First-principles data

MnAlSi (Pnma)
functional: r2SCAN+rVV10
energy of formation: -0.30 eV per atom

tetragonal Ba2In3Ga4Sn intermetallic (P-4m2)
functional: r²SCAN
nearest neighbours (In–Ga): 2.71 Å
nearest neighbours (Ga–Sn): 2.85 Å
nearest neighbours (Ba–Ga): 3.65 Å

trigonal calcium manganese fluoride (CaMnF6) (P312)
functional: SCAN
largest spin moment on one atom: 2.701 μB

rhombohedral potassium aluminum germanide (K5AlGe8) (R-3m)
functional: r²SCAN
energy of formation: -0.21 eV per atom

orthorhombic potassium magnesium rhodium fluoride (KMgRhF6) (Imma)
functional: r²SCAN
distance to the next valence band: 0.08 eV

tetragonal lanthanum manganese nickel phosphide (La2MnNi3P4) (P-4m2)
functional: r²SCAN
quadrupole coupling size (Mn): 5.85 MHz
highest NQR line (Mn): 1.75 MHz

tetragonal cesium barium plutonium oxide (CsBaPuO4) (I4mm)
functional: r2SCAN shifted to the HSE06 gap
refractive index at long wavelengths: 1.96
electronic permittivity: 3.84
refractive index at 589 nm: 2.01
birefringence at long wavelengths: 0.146
birefringence at 589 nm: 0.154
Abbe number: 22

tetragonal mercury manganese indium telluride (Hg4MnIn2Te8) (I-4m2), face: (0 0 1)
functional: r2SCAN+rVV10
share of the equilibrium shape on {001}: 0.0 %

Fe11Si5 (Pm-3m), Si 2p core level, reference: silicon, in space group 227
functional: r²SCAN
binding energy from the Fermi level: 99.37 eV
binding energy shift: 0.58 eV
initial state part of the shift: 0.64 eV
screening part of the shift: -0.07 eV

monoclinic BaIrO3 (barium iridate) (C2/c), (010)-oriented surface, terminated by half a plane of Ba2Ir2 over O
functional: r²SCAN
surface energy: 0.81 J/m²

orthorhombic cupric sulfide (Cmcm), mobile holes (h⁺)
functional: HSE06 + SOC
Seebeck coefficient at 600 K (doping 1e+18 per cm³): 10 μV/K
Seebeck coefficient at 600 K (doping 1e+19 per cm³): 10 μV/K
Seebeck coefficient at 600 K (doping 1e+20 per cm³): 10 μV/K
Seebeck coefficient at 600 K (doping 1e+21 per cm³): 8 μV/K

orthorhombic CuLa2SbS5 (Ima2)
functional: r2SCAN + SOC
undoped conductivity over relaxation time (900 K): 0.00028 ×10¹⁸ per Ω m s

theta-aluminium oxide, n-type carriers
functional: r2SCAN + SOC
Seebeck coefficient at 300 K (doping 1e+18 per cm³): -374 μV/K
Seebeck coefficient at 300 K (doping 1e+19 per cm³): -186 μV/K
Seebeck coefficient at 300 K (doping 1e+20 per cm³): -55 μV/K

La3RhAg2 (Cmmm)
functional: r²SCAN
volume: 25.8 Å³ per atom

BaYCuTe2Se (Cmcm)
functional: r2SCAN + SOC
valence spin splitting: 0.00 meV
valence spin splitting coefficient α: 0.00 eV Å
conduction spin splitting: 0.00 meV
conduction spin splitting coefficient α: 0.00 eV Å

tetragonal Ti3RePt2 intermetallic (P4/mmm)
functional: HSE06
volume: 15.3 Å³ per atom

rhombohedral YRh2Ir intermetallic (R-3m)
functional: r²SCAN
states at Fermi level with spin-orbit coupling: 0.88 per eV per atom
cohesive energy with spin-orbit coupling: 5.83 eV/atom

triclinic yttrium magnesium aluminum carbide (YMg4Al7C8) (P1)
functional: r2SCANh
calculated band gap: 2.12 eV

rhombohedral Rb2CdSe2O6 (R-3m), Va_Rb defect, growth conditions most conducive to defect formation
functional: r2SCAN with HSE06 band edges
remark: further charges may be stable
formation energy with Fermi level at valence band top (charge -1): 2.35 eV

rhombohedral Ni3Pt2 intermetallic (R-3m)
functional: r2SCAN + SOC
spin magnetisation: 0.54 T

rhombohedral NiTi3Sn2P6O24 (R3)
functional: r2SCAN+U
electron density of states mass: 27 m_e
effective density of conduction states at 300 K: 3.6e+21 per cm³
distance to the next conduction band of its spin: 0.00 eV
distance to the conduction bottom of the other spin: 0.00 eV
hole mass: 20 m_e
hole density of states mass: 15 m_e

rhombohedral MnBaS2O8 (R-3)
functional: HSE06+BSE
binding energy of the lowest direct exciton: 1.394 eV
refractive index at 589 nm with excitons: 1.662

trigonal CGe13Si2 (P3m1), (0001)-plane biaxial strain: +2%, cell clamped out of plane
functional: PBEsol
density of states within about 0.4 eV of the Fermi level: 0.094 states/eV per atom
energy relative to the unstrained cell: 9.560 meV/atom
mean in-plane stress, positive in tension: 3.553 GPa

triclinic molybdenum rhenium oxide (Mo3ReO12) (P1)
functional: r2SCAN+U, quasi-harmonic to first order
mean linear thermal expansion at 300 K by r2SCAN+U: 17.0 10⁻⁶/K
mean linear thermal expansion from 300 to 1000 K by r2SCAN+U: 17.9 10⁻⁶/K
mean Grüneisen parameter at 300 K by r2SCAN+U: 0.76
thermal pressure coefficient at 300 K by r2SCAN+U: 1.71 MPa/K

rhombohedral nickel cobalt oxide (NiCo3O8) (R-3m)
functional: r2SCAN+U+rVV10
hole mass (in the ab plane): 2.8 m_e
hole mass (along c): 1.7 m_e

rhombohedral indium selenide (In3Se) (R-3m), (11-20)-oriented surface, 5.9 Å thick
functional: rev-vdW-DF2
work function: 4.11 eV

hexagonal zirconium osmium phosphide (ZrOsP) (P-62m)
functional: r²SCAN
reflectance (450 nm): 51 %
reflectance (550 nm): 50 %
reflectance (633 nm): 49 %
reflectance (650 nm): 49 %

orthorhombic TiTaCo4Ir2 intermetallic (Pmm2)
functional: r²SCAN
remark: doubtful
net moment: 0.55 μB per atom

Y2Be2SiO7 (P21), site: Y1
functional: PBEsol ΔSCF, scaled to measurement
estimated energy of Ce³⁺'s lowest 4f-5d absorption: 3.11 eV

tetragonal YOBr (yttrium oxybromide) (P4/nmm)
functional: r2SCAN+rVV10
field gradient Vzz (Y): 7.64 ×10²¹ V/m²
field gradient's asymmetry (Y): 0.00
field gradient Vzz (O): 1.00 ×10²¹ V/m²
field gradient's asymmetry (O): 0.00
quadrupole coupling size (O): 0.621 MHz
highest NQR line (O): 0.186 MHz

monoclinic BaCrAs2O8 (C2/m)
functional: r2SCAN+U
net moment: 0.00 μB per atom

monoclinic cesium lanthanum cadmium oxide (CsLaCdO3) (P2_1/m)
functional: r²SCAN
quadrupole coupling size (La): 99.6 MHz
highest NQR line (La): 20.6 MHz
field gradient Vzz (Cd): -23.5 ×10²¹ V/m²
field gradient's asymmetry (Cd): 0.32